hcp magnesium in P6₃/mmc by r²SCAN => V/N 22.6 Å³ per atom; vs measured: volume 23.79 Å³/atom (diffraction)
WC-type molybdenum monocarbide by PBE => electronic density of states near the Fermi level (within about 0.2 eV) 0.213 states/eV per atom, mean carrier speed at the Fermi energy 5.606 10⁵ m/s, unscreened plasma energy averaged over polarisation directions 4.172 eV, free-carrier plasma energy in the ab plane 4.341 eV, c-axis Drude plasma frequency 3.810 eV, ⟨ρλ⟩ (orientational average) 16.54 10⁻¹⁶ Ω m²